Calculated properties

- barium calcium indium phosphide (Ba2CaIn2P4) [C2/m], absolute temperature 300 K: r²SCAN+rVV10 median phonon mean free path for heat conduction 27 nm, median v_g of heat-carrying phonons 2.1 km s⁻¹, median phonon scattering time for heat-carrying modes 12 ps
- Y2ScZn [P4mm]: DFT (PBEsol) lowest zone-centre optic mode frequency (negative when imaginary) 102.3 cm^-1, ρ_ab (phonon-limited, 300 K) 62.58 μΩ-cm, phonon contribution to the c-axis resistivity at room temperature 131.2 μΩ-cm, electron-phonon coupling strength λ 0.448, electron mean free path at room temperature 2.795 nm
- CaTi(PO4)2 [P-3m1]: r²SCAN shifted to the HSE06 gap n_⊥c (λ = 589 nm) 1.89, refractive index along the c axis at 589 nm 1.91
- wurtz-kesterite Li2ZnSnSe4: r²SCAN+D4 cell parameter a 6.699 Å, b 7.035 Å, c 10.681 Å, angle between the a and c axes 128.79 ° [measured: a = 6.685, b = 7.03 Å (single crystal, 296 K, single-crystal X-ray diffraction, on the paper's own axes)]